{"formula": "BaMo6S8 (R-3, hexagonal axes, Z = 3, 177 K, diffraction)", "source": "experimental", "cell volume [Å³]": 879.1}
{"formula": "Sr(NO3)2 (G2_1 type, cubic, Pa-3, Z = 4)", "source": "experimental", "cell volume [Å³]": 480}
{"formula": "HfAl2 (P63/mmc, 12 atoms per cell, powder X-ray diffraction)", "source": "experimental", "cell volume [Å³]": 206.3}
{"formula": "Li3Pb (β-Li3Bi type, Fm-3m, Z = 4, X-ray diffraction)", "source": "experimental", "cell volume [Å³]": 299}
{"formula": "CeVO4 (wakefieldite, zircon type, I41/amd, 24 atoms per cell, natural mineral with small Pb content)", "source": "experimental", "cell volume [Å³]": 350.9}